First-principles data

At the HSE06 level, Mg2Zn2SSe3 (R3m) shows a computed band gap of 2.74 eV.
At the r2SCAN level, Zn2GeSe4 (I-42m) shows a m* of holes parallel to the (001) plane of 0.94 mₑ and a mh* (∥ c) of 0.84 mₑ.
According to r²SCAN+rVV10, Ba5Sb2OS (P4/mmm) has a m* of holes parallel to the (001) plane of 0.25 mₑ and a mh* (∥ c) of 3.2 mₑ.
According to r²SCAN+U+rVV10, SnV2Br6 (C2/m) has an E_above_hull of 42 meV atom⁻¹, a density ρ of 4.49 g/cm^3 and a DFT+SOC formation energy of -1.035 eV/atom.
According to r²SCAN with HSE06 band edges, a K interstitial in KTaP2O6(P2O7) (P2_12_12_1) (remark: further charges may be stable) has an emission linewidth at 300 K for hole capture by the 0 charge state of 0.80 eV.
At the r2SCAN level, Bi2O2(SO3) (P1) (remark: signs depend on the cell's orientation) shows a piezoelectric matrix element e31 (stress-charge form) of -0.46 C/m², a piezoelectric matrix element e32 (stress-charge form) of 0.57 C/m², a piezoelectric matrix element e33 (stress-charge form) of -1.07 C/m², a piezoelectric matrix element e34 (stress-charge form) of 0.56 C/m², a piezoelectric matrix element e35 (stress-charge form) of -0.55 C/m² and a piezoelectric matrix element e36 (stress-charge form) of 0.12 C/m².
According to r²SCAN+U, Ca2FeTaO6 (P2_1/c) has an E_above_hull of 0.0 meV atom⁻¹, a density ρ of 5.86 g/cm^3 and a DFT+SOC formation energy of -3.020 eV/atom.
At the r2SCAN level, Zr3NiRh2Ga3 (P-62m) shows a stiffness matrix element C11 of 246 GPa, a stiffness matrix element C12 of 102 GPa, a stiffness matrix element C13 of 139 GPa, a stiffness matrix element C33 of 188 GPa and a stiffness matrix element C44 of 84.2 GPa.
At the r2SCAN level, K2Ag2ThS4 (C2/m) shows a static relative permittivity of 11.7.
According to r²SCAN+rVV10, Tl2(OH)Cl (P2_1/m) has a mh* along a of 1.5 mₑ, a hole effective mass along the b axis of 2.3 mₑ and a hole effective mass mh* normal to the (001) plane of 2.3 mₑ.
At the r²SCAN+rVV10 level, LiRhCl4 (P2/m) shows a Rh 4d electron count per atom (filled states) of 7.6, an occupied Rh 4d band center relative to the valence band maximum of -2.29 eV, a Cl 3p electron count per atom (filled states) of 5.4 and an occupied Cl 3p band center relative to the valence band maximum of -2.89 eV.
According to r2SCAN, TaNi4Ga3 (R-3m) has a Ga 4p electron count per atom (filled states) of 2.5 and a Ga 4p-band center vs. EF (occupied states) of -4.37 eV.
At the r2SCAN level, Pd4PtAg5 (P-1) shows a mean atoms-in-molecules (AIM) charge on Pd of -0.10 e, a mean atoms-in-molecules (AIM) charge on Pt of -0.33 e and a mean atoms-in-molecules (AIM) charge on Ag of 0.15 e.
According to r2SCAN, the 99Ru Mössbauer resonance in Hf3TiRu4 (Pmmm) has a mean isomer shift δ with respect to metallic ruthenium of -0.07 mm/s.
At the r2SCAN level, CeNi5B2 (Immm) shows a B 2p electron count per atom (filled states) of 2.7 and a B 2p-band center vs. EF (occupied states) of -4.10 eV.
At the r2SCAN level, PaTaO5 (C2/c) shows an E_above_hull of 0.0 meV atom⁻¹, an E_coh of 7.57 eV/atom, a density ρ of 8.23 g/cm^3 and a DFT+SOC formation energy of -3.502 eV/atom.
According to r2SCAN, Li4RhH5 (I4/mmm) has a Rh 4d electron count per atom (filled states) of 8.6, a Rh 4d-band center vs. EF (occupied states) of -3.60 eV, a H 1s electron count per atom (filled states) of 1.4 and a H 1s-band center vs. EF (occupied states) of -6.17 eV.
At the r²SCAN+rVV10 with HSE06 band edges level, a Sm dopant on a Mg site in MgBeSn2As4 (I-4) (remark: 4f levels left out) shows a transition level ε(0/+1) measured from the VBM of 1.26 eV and a transition level ε(0/+1) measured down from the CBM of 0.01 eV.
According to r²SCAN with HSE06 band edges, a N dopant on an O site in BaNbSbO6 (P-31c) has an unpaired electron number in the q = +3 state of 0.00, an unpaired electron number in the q = +2 state of 1, an unpaired electron number in the q = +1 state of 0.00, an unpaired electron number in the q = 0 state of 1 and an unpaired electron number in the q = -1 state of 0.00.
According to r2SCAN, InGaO3 (R-3) (calculated at 300 K) has a lattice heat conductivity of 11 W m⁻¹ K⁻¹, a lattice thermal conductivity κl in the absence of isotopic disorder of 11 W m⁻¹ K⁻¹, a κ_lat (grain size 100 nm) of 6.1 W m⁻¹ K⁻¹, a phonon thermal diffusivity of 4.0 mm²/s, a CV of 2.88 MJ/(m³ K) and a Cv-weighted anharmonic phonon linewidth as % of frequency of 2.1.
According to r2SCAN, Gd4Ni3C5 (C2/m) has a density ρ of 7.99 g/cm^3, an energy above the convex hull of competing phases of 30 meV atom⁻¹, an E_coh of 6.04 eV/atom and a N(EF) of 0.40 per eV per atom.
According to r2SCAN, LiSr2Ge3 (Fmmm) has an unscreened plasma frequency of 1.32 eV, a √⟨v_F²⟩ of 3.05 ×10⁵ m/s, an electrical resistivity times electron MFP of 92.5 ×10⁻¹⁶ Ω m², a minimum plasma energy ħω_p of 1.12 eV, a max. plasma freq. of 1.63 eV and a ρλ product along the best axis of 61.1 ×10⁻¹⁶ Ω m².
At the r²SCAN+rVV10 with HSE06 band edges level, the Ba2SnO4(001) [I4/mmm]/SiO2(100) [P4_12_12] heterointerface shows a valence band discontinuity ΔEv (positive if higher in the film) of 1.48 eV and a conduction band discontinuity ΔEc (positive if higher in the film) of -1.66 eV.
According to MACE-MPA-0 (machine-learned potential), Sr2Ga2Bi (Cmmm) has a ΔEf of -0.56 eV/atom.
Experiment gives BiSBr (Pnma) a formation enthalpy of -0.581 eV per atom (at 298 K, from decomposition pressures). At the revTPSS level, demicheleite-(Br) (bismuth sulfobromide) shows a ΔEf of -0.60 eV/atom.
At the r2SCAN level, Sr2AgGaF8 (C2/m) shows a mh* along a of 2.1 mₑ, a hole effective mass mh* normal to the (001) plane of 12 mₑ and a hole effective mass along the b axis of 45 mₑ.
At the PBEsol+DMFT at 600 K with a fixed double counting, paramagnetic level, YPd3S4 (Pm-3n) shows a DMFT gap in the paramagnetic phase of 0.0 eV, a DMFT mass enhancement 1/Z of 1.11, a DMFT-calculated electronic heat capacity coefficient per f.u. of 9.2 mJ/(mol K²), a maximum instantaneous local moment along a single axis (DMFT) of 0.83 Bohr magnetons and a max. long-lived local moment mz (DMFT, PM phase) of 0.10 Bohr magnetons.
According to r2SCAN, BaSr3Zr4O12 (Pm) (remark: signs depend on the cell's orientation) has a Pockels coefficient r21 of -0.23 pm/V, a Pockels coefficient r23 of 0.23 pm/V, a Pockels coefficient r53 of -0.23 pm/V and a Pockels coefficient r13 of -0.09 pm/V.
According to r2SCAN, YRh4Al8 (I4/mmm) has an ε2 at 0.5 eV excluding the intraband (Drude) term of 122, an ε2 at 0.75 eV excluding the intraband (Drude) term of 69, an ε2 at 1 eV excluding the intraband (Drude) term of 41, an ε2 at 1.25 eV excluding the intraband (Drude) term of 25, an ε2 at 1.5 eV excluding the intraband (Drude) term of 19 and an ε2 at 2 eV excluding the intraband (Drude) term of 9.3.
According to r²SCAN+U, NaCuMnCl6 (P312) has a dNN(Cu–Cl) of 2.37 Å, a dNN(Mn–Cl) of 2.48 Å and a dNN(Na–Cl) of 2.84 Å.
At the r2SCAN level, Na3ScSi2O7 (Pnma) shows an effective mass of electrons along the crystallographic b axis of 0.55 mₑ, an electron effective mass along a of 0.60 mₑ and an electron effective mass along c of 0.63 mₑ.
At the r2SCAN level, Ti3Mo2 (I4/mmm) shows a ΔEf of -0.02 eV/atom.